First-principles data

According to vdW-DF, Sr2IrRhN2 (No. 47) has a formation energy of -0.87 eV atom⁻¹.
According to r2SCAN+rVV10, Ag5Te2Se (C2/c) has a formation energy of 0.00 eV atom⁻¹.
According to DFT-r2SCAN, VCrAlC (No. 160) has a formation energy of -0.33 eV atom⁻¹.
According to DFT-PBEsol, BaLa2In2Se7 (Pbam) has a formation energy of -1.45 eV atom⁻¹.
According to DFT-r2SCAN, D019 Co3Pt (No. 194) has a formation energy of -0.12 eV atom⁻¹.
According to DFT-r2SCAN, BaZnCr2O8 (No. 148) has a formation energy of -2.15 eV atom⁻¹.
According to DFT-r2SCAN, a statistically disordered mixed crystal of CrxTi1−xN (x = 0.75) (No. 225) has a formation energy of -1.09 eV atom⁻¹.
At the WC level, Pb4SnSe5 (No. 166) (remark: doubtful: it includes the strain energy of another functional's geometry) shows a formation energy of -0.58 eV atom⁻¹.
At the DFT-r2SCAN level, RbK2YF6 (No. 14) shows a formation energy of -3.56 eV atom⁻¹.
According to DFT-HSE06, B-Nb2O5 (No. 15) has a formation energy of -2.73 eV atom⁻¹. In the lab, Nb2O5 (phase not stated) shows a formation enthalpy of -463.2 kcal/mol (298 K).
According to DFT-r2SCAN, Y2ScIn2 (No. 71) has a formation energy of -0.51 eV atom⁻¹.
According to r2SCAN+rVV10, Ta2PtSe4S2 (No. 12) has a formation energy of -0.84 eV atom⁻¹.
According to HSEsol, InSn2I5 (No. 140) has a formation energy of -0.50 eV atom⁻¹.
According to OFR2, Zr3Ga4 (Immm) (remark: doubtful: it includes the strain energy of another functional's geometry) has a formation energy of -0.63 eV atom⁻¹.
According to DFT-PBEsol, tetragonal KN3 (I4/mcm) has a formation energy of -0.21 eV atom⁻¹. In the lab, KN3 (I4/mcm) shows a formation enthalpy of -1.4 kJ/mol (298 K).
According to DFT-PBEsol, BaZnGa (No. 44) has a formation energy of -0.34 eV atom⁻¹.
According to DFT-r2SCAN, NaPt2Ga4 (No. 62) has a formation energy of -0.56 eV atom⁻¹.
At the DFT-r2SCAN level, RhAg4Zn5 (P4/mmm) shows a formation energy of -0.14 eV atom⁻¹.
At the PET-OMat-S (machine-learned potential) level, Ga5PN3Sb (No. 44) (remark: doubtful: it relaxed to a cell whose proportions differ from the given one's by over 8%) shows a formation energy of -0.14 eV atom⁻¹.
According to PET-OMat-S (machine-learned potential), orthorhombic MnAl6 has a formation energy of -0.18 eV atom⁻¹. In the lab, MnAl6 (Cmcm) shows a formation enthalpy of -86.65 kJ/mol.
According to r2SCAN+D3(BJ), ScYO3 (No. 11) has a formation energy of -3.67 eV atom⁻¹.
According to r2SCAN+rVV10, FeRh2In (No. 123) has a formation energy of -0.35 eV atom⁻¹.
According to r2SCAN+rVV10, VMoS4F (No. 12) has a formation energy of -1.28 eV atom⁻¹.
According to DFT-r2SCAN, Y4BiSb3 (R-3m) has a formation energy of -1.33 eV atom⁻¹.
According to DFT-PBEsol, V4S3O3 (No. 5) has a formation energy of -1.43 eV atom⁻¹.
According to DFT-r2SCAN, ScB4P5 (No. 82) has a formation energy of -0.30 eV atom⁻¹.
According to DFT-PBEsol, K2PbZnF6 (Fm-3m) has a formation energy of -2.47 eV atom⁻¹.
According to DFT-r2SCAN, Cu6Sn5 (C2/c) has a formation energy of 0.02 eV atom⁻¹. When Cu6Sn5 (C2/c) is measured, the formation enthalpy is -77.4 kJ/mol (η', 298 K).
According to DFT-r2SCAN, Sr7ZrSi6O21 (R-3) has a formation energy of -3.29 eV atom⁻¹.
At the DFT-HSE06 level, GaSbO4 (No. 13) shows a formation energy of -1.62 eV atom⁻¹.
At the r2SCAN+SOC level, In2Al2N3P (No. 156) (remark: doubtful: it includes the strain energy of another functional's geometry) shows a formation energy of -0.55 eV atom⁻¹.
According to DFT-PBEsol, ScAl5N6 (No. 156) has a formation energy of -1.47 eV atom⁻¹.